trirubidium phosphide in P63/mmc / r2SCAN / mass per unit volume: 2.94 g cm⁻³ / formation energy ΔE_cp relative to the most competing phases: 1 meV per atom / crystal binding energy relative to isolated atoms: 1.69 eV atom⁻¹
RbCuF3 in I4/mcm / r2SCAN / mass per unit volume: 4.81 g cm⁻³ / formation energy ΔE_cp relative to the most competing phases: -47 meV per atom / crystal binding energy relative to isolated atoms: 3.84 eV atom⁻¹
TiMo2ReS8 in P-6m2 / optB88-vdW (remark: doubtful) / D(E) averaged from about 0.4 eV below to about 0.4 eV above E_F: 0.297 states/eV per atom
L11 PtAg in R-3m / PBEsol / D(E) averaged from about 0.2 eV below to about 0.2 eV above E_F: 0.388 states/eV per atom / mean Fermi speed: 8.504 10⁵ m/s / free-carrier plasma energy averaged over all directions: 7.004 eV / Drude plasma frequency for light polarized in the basal plane: 7.656 eV / c-axis Drude plasma frequency: 5.470 eV / orientationally averaged ρλ figure of merit: 8.745 10⁻¹⁶ Ω m²
CaZn2Sb2 in P-3m1, (0001) in-plane biaxial strain of +1% / r2SCAN+SOC (remark: doubtful) / D(E) averaged from about 0.2 eV below to about 0.2 eV above E_F: 0.025 states/eV per atom
beta-trisilicon tetranitride, starting from the P63/m structure / PBE / lowest zone-centre optic mode frequency (negative when imaginary): 176.4 1/cm / average electronic part of the relative permittivity: 4.281 [experiment: electronic permittivity = 4]
CaCuSb2 in P4/nmm, wavelength: 633, thickness: 10 / PBEsol / smallest eigenvalue of the plasma frequency tensor: 3.04 eV / transparency bandwidth above the lowest plasmon energy: 0.00 eV / R(633 nm): 58 % / plasmonic figure of merit −ε′/ε″ at 633 nm: 0.83 / L* colour parameter: 68 / a* (+ red, − green): 24
Gd5Ga3 in I4/mcm / r2SCAN / mass per unit volume: 7.82 g cm⁻³ / formation energy ΔE_cp relative to the most competing phases: 1 meV per atom / crystal binding energy relative to isolated atoms: 4.12 eV atom⁻¹ / DOS at the Fermi level: 0.86 per eV per atom